| Crystal | Space group | Functional | C$_P$ (r²SCAN+U, T = 300 K) [J/(mol K)] | lab value |
|---|---|---|---|---|
| PbVO3 | P4mm | r2SCAN+U, quasi-harmonic to first order, at constant pressure, with the electrons' part, if any | 100.0 | - |
| GaMgO$_{12}$P$_3$Ti | R3c | r2SCAN+U, quasi-harmonic to first order, at constant pressure, with the electrons' part, if any | 292 | - |
| Cu$_3$O$_4$Sr | Pm$\bar{3}$n | r2SCAN+U, quasi-harmonic to first order, at constant pressure, with the electrons' part, if any | 167.2 | - |
| B$_2$MgO$_6$Ti | R$\bar{3}$ | r2SCAN+U, quasi-harmonic to first order, at constant pressure, with the electrons' part, if any | 155 | - |
| scheelite-type BaMoO$_4$ | I4$_1$/a | r2SCAN+U, quasi-harmonic to first order, at constant pressure, with the electrons' part, if any | 117.6 | heat capacity 118.4 J/(mol K) (298.15 K, low-temperature calorimetry) |
| MgO$_6$TeTi | P4$_2$nm | r2SCAN+U, quasi-harmonic to first order, at constant pressure, with the electrons' part, if any | 162.0 | - |
| MgNi$_4$O$_8$ | R$\bar{3}$m | r2SCAN+U, quasi-harmonic to first order, at constant pressure, with the electrons' part, if any | 225 | - |
| F$_6$NiV | R$\bar{3}$ | r2SCAN+U, quasi-harmonic to first order, at constant pressure, with the electrons' part, if any | 164.8 | - |
| MnSb4O12 | P1 | r2SCAN+U, quasi-harmonic to first order, at constant pressure, with the electrons' part, if any | 308 | - |
| Na$_4$NiO$_4$ | P$\bar{1}$ | r2SCAN+U, quasi-harmonic to first order, at constant pressure, with the electrons' part, if any | 193.5 | - |
| CaMn$_4$O$_5$ | I$\bar{4}$ | r2SCAN+U, quasi-harmonic to first order, at constant pressure, with the electrons' part, if any | 206 | - |
| Ni$_{15}$O$_{24}$Ti$_4$ | P$\bar{3}$m1 | r2SCAN+U, quasi-harmonic to first order, at constant pressure, with the electrons' part, if any | 830 | - |
| ordered inverse spinel Mn$_2$O$_4$Ti | - | r2SCAN+U, quasi-harmonic to first order, at constant pressure, with the electrons' part, if any | 140.0 | Mn2O4Ti (phase not stated): heat capacity 144.5 J/(mol K) (300 K) |
| Al$_2$MgO$_6$Ti | R3 | r2SCAN+U, quasi-harmonic to first order, at constant pressure, with the electrons' part, if any | 174 | - |
| BeFeO$_4$Si | R3 | r2SCAN+U, quasi-harmonic to first order, at constant pressure, with the electrons' part, if any | 111.3 | - |